Computed values

We ran r2SCAN+rVV10 on chalcopyrite Sb₂SnZn and found that its compression modulus is 50 GPa. When it is measured, the bulk modulus is 52.6 GPa (polycrystal, from pulse-echo speeds of sound extrapolated to zero porosity).
When Bi₂CoHo₆ (space group P6̄2m) is calculated with r2SCAN+DMFT at 600 K with a fixed double counting (remark: 4f levels left out), the magnetic-ion contribution to the states at the poorer edge of the DMFT gap (0 if there is no gap or a wide band sets it) is 0.00 %.
When Ba₂Ir₃O₉ (space group I23) is calculated with r2SCAN meta-GGA, the phonon free energy F_ph(50 K) is 63 meV per atom, the phonon free energy F_ph(100 K) is 61 meV per atom, the phonon free energy F_ph(200 K) is 50 meV per atom, the phonon free energy F_ph(298 K) is 32 meV per atom, the phonon free energy F_ph(600 K) is -60 meV per atom and the phonon free energy F_ph(1000 K) is -239 meV per atom.
When Hf₂Ni₃Zn (space group P4mm) is calculated with r2SCAN meta-GGA, the compression modulus is 158 GPa.
When Cmce Ga(001) on P4/nmm WO3(001) is calculated with r2SCAN+rVV10 with HSE06 band edges (remark: this method failed a lab check: a barrier's change between two metals on one substrate), the n-type SBH is -0.76 eV and the p-type SBH is 2.42 eV.
When CrP2Se6 (space group R3) (at 300 K) is calculated with r2SCAN+rVV10 (remark: metallic, and in good metals electrons carry most of the heat; the lattice part leaves out scattering by electrons, so may be too high), the phononic part of the thermal conductivity for heat flow along the crystallographic a axis is 4.5 W/m·K, the lattice contribution to the b-axis thermal conductivity is 4.5 W/m·K and the c-axis phonon thermal conductivity k_ph is 0.92 W/m·K.
When AuCr2HS4 (space group P-6m2) is calculated with r2SCAN with spin–orbit coupling, the magnetic anisotropy constant K is -0.43 MJ/m³ and the E_MCA is -0.19 meV per magnetic atom.
We ran r2SCAN meta-GGA on RuRh2Pt (space group I-4m2) (+0.5% uniaxial strain along [001]) and found that its mean density of states in a window of roughly ±0.2 eV centred on E_F is 1.166 states/eV per atom, its ⟨v_F⟩ is 4.619 10⁵ m/s, its energy relative to the unstrained structure is 0.320 meV per atom and its uniaxial stress (+ tensile, − compressive) is 1.620 GPa.
When CoF₄Ni (space group Cmmm) (for T = 600 K) is calculated with r2SCAN+U, the phonon thermal conductivity is 5.8 W/m·K, the isotopically pure lattice thermal conductivity is 5.8 W/m·K, the lattice thermal conductivity κ_L for 100 nm grains is 4.9 W/m·K, the lattice heat diffusivity is 1.7 mm²/s, the C_V/V is 3.47 MJ/(m³ K) and the heat-capacity-weighted anharmonic linewidth-to-frequency ratio in percent is 4.4.
When GaAl4As2Sb3 (space group I-4m2) is calculated with PET-OMat-S+D3(BJ) (machine-learned potential), the ΔE_f is -0.15 eV atom⁻¹.
We ran DFT (PBEsol) on TiTa2Nb3 (space group P4/mmm) (+3% uniaxial strain along [110], other dimensions held) and found that its mean density of states in a window of roughly ±0.2 eV centred on E_F is 1.680 states/eV per atom, its energy relative to the unstrained structure is 10.67 meV per atom and its uniaxial stress (+ tensile, − compressive) is 6.166 GPa.
When an indium antisite on the antimony site (InSb) in zinc-blende InSb (space group F4̄3m) (defect formation energy minimized over growth conditions) is calculated with r2SCAN+rVV10 with HSE06 band edges (remark: further charges may be stable), the defect formation energy ΔH_D,q (q = 0, E_F = E_V) is 1.43 eV, the defect formation energy ΔH_D,q (q = -1, E_F = E_V) is 1.50 eV and the defect formation energy ΔH_D,q (q = -2, E_F = E_V) is 2.08 eV.
When free carriers (electrons) in rock-salt HoP is calculated with HSE06 hybrid DFT, the 600 K Seebeck coefficient when doped to 1e+18 carriers per cubic centimeter is -10 μV/K, the 600 K Seebeck coefficient when doped to 1e+19 carriers per cubic centimeter is -10 μV/K, the 600 K Seebeck coefficient when doped to 1e+20 carriers per cubic centimeter is -13 μV/K and the 600 K Seebeck coefficient when doped to 1e+21 carriers per cubic centimeter is -30 μV/K.
We ran r2SCAN meta-GGA on the (101̄1) face of CuNi₃ (space group R3̄m) (outermost layer Ni, subsurface Ni and Ni) and found that its electron work function is 4.60 eV.
When ordered Ca₀.₅Ba₀.₅PTe₁.₅Se₁.₅ (space group P1) is calculated with rev-vdW-DF2, the volume per atom is 30.1 Å³/atom.
When GaMnNbRh (space group F4̄3m) is calculated with r2SCAN meta-GGA, the R at λ = 450 nm is 53 %, the R at λ = 550 nm is 56 %, the R at λ = 633 nm is 56 % and the R at λ = 650 nm is 54 %.
We ran r2SCAN+rVV10 on Bi₂Te₃(0001) on a Cs₂PtC₂(101̄0) substrate and found that its interfacial work of separation is 0.36 J/m2 and its shortest interatomic distance across the interface is 3.81 angstrom.
We ran HSE06 hybrid DFT on Cu₄Mo₅O₁₇ (space group P1̄) and found that its calculated energy gap is 1.67 eV.
When CoEr₂Ge₂ (space group C2/m) is calculated with r2SCAN meta-GGA, the elastic stiffness constant C11 is 175 GPa, the elastic stiffness constant C12 is 56.5 GPa, the elastic stiffness constant C13 is 38.9 GPa, the elastic stiffness constant C22 is 191 GPa, the elastic stiffness constant C23 is 75.4 GPa and the elastic stiffness constant C33 is 173 GPa.
We ran r2SCAN meta-GGA on CaGd₄O₇ (space group P1̄) and found that its CBM effective mass is 1.40 m₀.
We ran r2SCAN meta-GGA on ordered Ba₀.₇₅Ca₀.₂₅ (space group Fm3̄m) and found that its mean Bader charge on barium atoms is 0.39 e and its mean Bader charge on calcium atoms is -1.16 e.
We ran r2SCAN meta-GGA on La₃Mg₇Sn₄ (space group C2/m) and found that its lightness (L*) is 78, its CIELAB red-green coordinate a* is 1, its b* coordinate in CIELAB colour space is -1 and its C*_ab is 1.
We ran r2SCAN+SOC on AuBa₂In₃ (space group Cm) and found that its mean density of states in a window of roughly ±0.2 eV centred on E_F is 0.642 states/eV per atom.
We ran r2SCAN+rVV10 with HSE06 band edges on Fm-3m LiCl(100) on Pmc21 ScAlN2(010) [wurtzite (10-10)] and found that its VBO (film relative to the substrate) is -3.02 eV and its CBO (film relative to the substrate) is 0.66 eV.
When substitutional titanium on the aluminum site (TiAl) in Al₂C₃N₆ (space group R3̄c) (μ_i fixed by the host's decomposition phases) is calculated with r2SCAN with HSE06 band edges, the formation energy (E_F = E_g/2) is 0.81 eV.
When a neutral sulfur vacancy (VS) in Al₄P₆S₁₈ (space group C2) (S-rich chemical potential, lattice site 4c, frac. coords. [0.08, 0.02, 0.76]) is calculated with r2SCAN+rVV10, the formation energy is 1.01 eV.
We ran HSE06+D3(BJ) on Pt₃STe₅ (space group R3) and found that its calculated energy gap is 0.00 eV.
When BLuPtRh₂ (space group P4/mmm) is calculated with DFT (PBEsol), the calculated energy gap is 0.00 eV.
We ran r2SCAN+U+rVV10 on Co₃NiO₈ (space group R3̄m) (for T = 300 K) and found that its percentage ratio of third-order to harmonic forces under classical thermal sampling is 12, its percentage contribution of four-phonon processes to the scattering of heat-carrying phonons is 3 and its off-diagonal contribution to lattice thermal conductivity in percent is 1.
We ran r2SCAN shifted to the HSE06 gap on GaO₃Sb (space group Pcca) and found that its n_∞ is 2.12, its ε_∞ is 4.50, its refractive index n (λ = 589 nm) is 2.20, its zero-frequency electronic birefringence Δn(0) is 0.143, its optical anisotropy Δn (589 nm) is 0.168 and its E_onset (direct absorption, α = 1/μm) is 3.37 eV.
We ran HISS on substitutional bromine on the chlorine site (BrCl) in Ba₃Cl₂O₅Tm₂ (space group I4/mmm) (1-in-4 replacement) (remark: doubtful) and found that its calculated maximum gap around the Fermi energy is 5.727 eV.
We ran r2SCAN meta-GGA on Bi₅O₁₂Y₃ (space group I4̄3m) and found that its Kurtz–Perry effective second-harmonic generation coefficient d_KP is 3.23 pm/V, its largest nonlinear optical coefficient d with fundamental and second harmonic polarised in the same direction is 4.41 pm/V, its RI is 2.205 and its nonlinear optical Miller delta δ_M is 0.056 pm/V.